Computed values

We ran hybrid DFT (HSE06) on electrons trapped by the film itself in amorphous O$_{0.7143}$Ta$_{0.2857}$ (site-averaged) (remark: this method missed its lab check; a learned potential made the glass) and found that its vertical (Franck–Condon) -1 → 0 transition level above the VBM is 3.78 eV, its vertical CTL (-1 → 0) depth from the CBM is 1.10 eV, its vertical (Franck–Condon) -2 → -1 transition level above the VBM is 3.85 eV and its vertical CTL (-2 → -1) depth from the CBM is 1.04 eV.
We ran DFT (r2SCAN) on Eu$_{3}$AuO$_{6}$ (europium gold oxide) (P$\bar{1}$, triclinic) and found that its avg. Bader vol. (Eu) is 15.0 Å^3, its avg. Bader vol. (Au) is 18.0 Å^3 and its avg. Bader vol. (O) is 13.2 Å^3.
When C$_{20}$H$_{14}$F$_{4}$O$_{4}$ (P$\bar{1}$, triclinic) is calculated with r2SCAN+rVV10, the 45 component of the elastic stiffness tensor in Voigt notation is 0.3 GPa, the 46 component of the elastic stiffness tensor in Voigt notation is -1.6 GPa and the 56 component of the elastic stiffness tensor in Voigt notation is -0.3 GPa.
When Ru$_{2}$GeP (P2$_{1}$/c, monoclinic) is calculated with DFT (r2SCAN), the Im ε$_{inter}$ at ħω = 3 eV is 19 and the Im ε$_{inter}$ at ħω = 5 eV is 13.
When PdTe$_{2}$ (palladium ditelluride) (P$\bar{3}$m1, trigonal) (biaxial ε$_{∥}$ = -1.5%, (10$\bar{1}$0) plane) is calculated with DFT (r2SCAN), the cell length c is 5.180 angstrom, the ρ is 8.119 g/cc, the average nearest-neighbour interatomic distance is 2.703 angstrom, the shortest center-to-vertex distance in the Pd coordination polyhedron is 2.703 angstrom, the longest Pd bond length in the first coordination shell is 2.725 angstrom and the relative change in the (10$\bar{1}$0) interplanar spacing is 1.251 %. As measured, unstrained PdTe2 (CdI2 type, P-3m1) has a density of 8.29 g/cm³ (polycrystal). As measured, unstrained PdTe2 (P-3m1) has a = 4.03, c = 5.12 Å.
When TaW4 (R-3m) (+2% biaxial strain in the (11-20) plane, other dimensions held) is calculated with hybrid DFT (HSE06) (remark: without LO-TO splitting), the ω$_{max}$(Γ) is 196 1/cm.
We ran DFT (PBEsol) on LiIr$_{2}$Ge$_{2}$ (lithium iridium germanide) (I4/mmm, tetragonal) and found that its bulk modulus is 130 GPa.
When the Y-Pt-Al compound YPt$_{3}$Al$_{9}$ (R32, rhombohedral) is calculated with DFT (r2SCAN), the R at λ = 450 nm is 49 %, the R at λ = 550 nm is 46 %, the R at λ = 633 nm is 49 % and the R at λ = 650 nm is 49 %.
We ran DFT (r2SCAN) on Sm-type yttrium and found that its volume is 33.5 Å3/atom. When Y (P63/mmc) is measured, the volume is 33.01 Å³/atom (diffraction).
When P4/nmm ZrSiSe(001) on I-42m Cu2CdGeTe4(110) is calculated with r2SCAN+rVV10, the shortest nearest-neighbour distance across the interface is 2.40 angstrom and the potential step due to the interface dipole is -0.0310 eV.
When Ba$_{2}$BiAlSe$_{5}$ (barium bismuth aluminum selenide) (Cmc2$_{1}$, orthorhombic) is calculated with hybrid DFT (HSE06), the ion-clamped dielectric constant is 6.68, the refractive index (RI) is 2.58, the double refraction is 0.255, the below-gap reflectance is 0.195 and the electronic contribution to the polarizability is 41.7 Å³ per formula unit.
We ran DFT (r2SCAN) on AlTi$_{3}$N$_{4}$ (aluminum titanium nitride) (Pm$\bar{3}$m, cubic) and found that its formation energy per atom is -1.70 eV/atom.
We ran HSE06 + spin-orbit coupling on free holes in BaGaSbO$_{5}$ (C2/c, monoclinic) and found that its thermopower at room temperature for a doping level of 1e+18 cm⁻³ is 710 μV K⁻¹, its thermopower at room temperature for a doping level of 1e+19 cm⁻³ is 512 μV K⁻¹, its thermopower at room temperature for a doping level of 1e+20 cm⁻³ is 315 μV K⁻¹ and its thermopower at room temperature for a doping level of 1e+21 cm⁻³ is 126 μV K⁻¹.
We ran hybrid DFT (HSE06) on C$_{22}$H$_{34}$MnN$_{6}$O$_{12}$ (P$\bar{1}$, triclinic) and found that its calculated minimum vertical gap between the valence and conduction bands is 2.72 eV.
We ran r2SCAN+U on the (331) surface of MnAl2O4 spinel (Fd-3m) (remark: may be polar) and found that its surface energy γ is 1.93 J/m^2.
When B$_{2}$PSb (R3m, rhombohedral) is calculated with DFT (r2SCAN), the length of lattice vector a is 3.474 angstrom, the cell length c is 34.07 angstrom, the ρ is 4.878 g/cc and the average nearest-neighbour interatomic distance is 2.052 angstrom.
We ran DFT (r2SCAN) on the Ti-Ni-Zn compound Ti$_{3}$NiZn$_{2}$ (P4mm, tetragonal) and found that its 11 component of the elastic stiffness tensor in Voigt notation is 191 GPa, its 12 component of the elastic stiffness tensor in Voigt notation is 104 GPa, its 13 component of the elastic stiffness tensor in Voigt notation is 114 GPa, its 33 component of the elastic stiffness tensor in Voigt notation is 161 GPa, its 44 component of the elastic stiffness tensor in Voigt notation is 99.5 GPa and its 66 component of the elastic stiffness tensor in Voigt notation is 101 GPa.
We ran DFT (r2SCAN) on the Ru-Cu-Ni compound RuCu$_{4}$Ni$_{4}$ (I4/mmm, tetragonal) and found that its elastic stiffness c13 is 164.5 GPa, its elastic stiffness c33 is 254.1 GPa, its elastic stiffness c44 is 110.8 GPa, its maximum site-projected spin moment is 1.616 μB, its mixing energy relative to RuNi$_{8}$ and RuCu$_{8}$ in the I4/mmm structure is 49.10 meV/atom and its ν (Hill average) is 0.333.
When InGaAl2Sb4 (I-4) is calculated with DFT (PBEsol), the bulk modulus is 50 GPa.
When the Hf-Ag compound Hf$_{2}$Ag (I4/mmm, tetragonal) is calculated with PBEsol + spin-orbit coupling, the median phonon energy weighted by contribution to the resistivity at 77 K is 11 meV.
We ran r2SCAN+rVV10 on La2N (R-3m) and found that its absorption cross section per unit volume of a small sphere in water from 400 to 700 nm is 30 μm²/μm³ and its absorption cross section per unit volume of a small sphere in water from 700 to 1350 nm is 7.3 μm²/μm³.
When an InOBr/WSSe van der Waals heterostructure is calculated with r2SCAN+rVV10, the interlayer binding energy per unit area is 12.8 meV Å⁻², the interlayer spacing is 3.52 angstrom and the interface dipole barrier is 0.0125 eV.
When the Au-Ag-Cu compound AuAgCu$_{2}$ (P4/mmm, tetragonal) is calculated with LAK, the formation energy per atom is 0.02 eV/atom.
We ran r2SCAN+rVV10 on Y$_{4}$ScTe$_{5}$ (yttrium scandium telluride) (I4/mmm, tetragonal) and found that its mean net atomic charge of Y from Bader analysis is 1.57 e, its mean net atomic charge of Sc from Bader analysis is 1.57 e and its mean net atomic charge of Te from Bader analysis is -1.57 e.